Measured properties

- BaFeSi4O10 (P4/ncc, Z = 4): volume of the conventional unit cell (measured) 909.3 Å³, or 14.21 Å³ per atom
- UVO5 (Pbcm, 28 atoms per cell, diffraction): volume of the conventional unit cell (measured) 364.2 Å³, or 13.01 Å³ per atom
- Bi2I4O13 (P212121, 76 atoms per cell, 163 K, diffraction): volume of the conventional unit cell (measured) 1187 Å³, or 15.62 Å³ per atom
- TiPdGe (Pnma, 12 atoms per cell, X-ray diffraction): volume of the conventional unit cell (measured) 185.2 Å³, or 15.44 Å³ per atom
- RbNa2Si17 (Fd-3m, Z = 8, diffraction): volume of the conventional unit cell (measured) 3203 Å³, or 20.02 Å³ per atom
- CoSiC4O4F3 (Cmce, Z = 8, diffraction): volume of the conventional unit cell (measured) 1746 Å³, or 16.79 Å³ per atom
- HgBa2Ca2Cu3O8 (Hg-1223, P4/mmm, 16 atoms per cell): volume of the conventional unit cell (measured) 233.9 Å³, or 14.62 Å³ per atom
- LiTiS2 (P-3m1, 4 atoms per cell, diffraction): volume of the conventional unit cell (measured) 64.12 Å³, or 16.03 Å³ per atom
- Y3B7W (Cmcm, Z = 4, diffraction): volume of the conventional unit cell (measured) 524 Å³, or 11.91 Å³ per atom
- Fe7C3 (h-Fe7C3, P63mc, 20 atoms per cell): volume of the conventional unit cell (measured) 186.1 Å³, or 9.31 Å³ per atom
- CeNi2 (Fd-3m, 24 atoms per cell, diffraction): volume of the conventional unit cell (measured) 380.8 Å³, or 15.87 Å³ per atom
- Sn (diamond cubic (alpha), Fd-3m, 8 atoms per cell): volume of the conventional unit cell (measured) 273.7 Å³, or 34.22 Å³ per atom
- Pb5(AsO4)3Cl (mimetite, P63/m, 42 atoms per cell): volume of the conventional unit cell (measured) 670 Å³, or 15.95 Å³ per atom
- Na2B3SbO8 (P21/c, Z = 4, 293 K, diffraction): volume of the conventional unit cell (measured) 616 Å³, or 11.00 Å³ per atom
- LiY2Si2 (P4/mbm, 10 atoms per cell, X-ray diffraction): volume of the conventional unit cell (measured) 209.2 Å³, or 20.92 Å³ per atom
- BeS (zincblende, F-43m, Z = 4, 298 K): volume of the conventional unit cell (measured) 116.9 Å³, or 14.62 Å³ per atom